DFT results

formula & symmetry & functional & equilibrium volume V$_0$ from ML force field relaxation only (no DFT relaxation) [Å^3/atom] & E$_f$ (MLIP energy and geometry, not DFT-relaxed) [eV atom⁻¹] & MLIP energy above competing phases (MLIP-relaxed structure, no DFT relaxation) [meV/atom] & expt. \\
\hline
LiHgB$_3$O$_6$ & C2/m, no. 12 & a learned potential, on a structure that the potential relaxed and DFT didn't & 13.59 & -2.233 & 84 & - \\
CsLuMgS3 & Cmcm & a learned potential, on a structure that the potential relaxed and DFT didn't & 26.85 & -1.968 & 36 & - \\
ErMnC$_2$ & Pnma, no. 62 & a learned potential, on a structure that the potential relaxed and DFT didn't & 11.41 & -0.135 & 216 & - \\
Na$_2$Nb$_2$V$_2$O$_{11}$ & P1, no. 1 & a learned potential, on a structure that the potential relaxed and DFT didn't & 13.63 & -2.535 & 57 & - \\
CsNb3O2N4 & Immm & a learned potential, on a structure that the potential relaxed and DFT didn't & 15.82 & -1.462 & 99 & - \\
LiMnO2 & Cm & a learned potential, on a structure that the potential relaxed and DFT didn't & 9.85 & -2.168 & 38 & LiMnO2 (Pmmn): volume 9.23 Å³/atom (diffraction), formation enthalpy -839.4 kJ/mol (powder, 300 K) \\
SrPrFeSi$_5$ & Amm2, no. 38 & a learned potential, on a structure that the potential relaxed and DFT didn't & 18.32 & -0.417 & 76 & - \\
CaY$_2$ZrO$_6$ & R3, no. 146 & a learned potential, on a structure that the potential relaxed and DFT didn't & 13.87 & -3.792 & 37 & - \\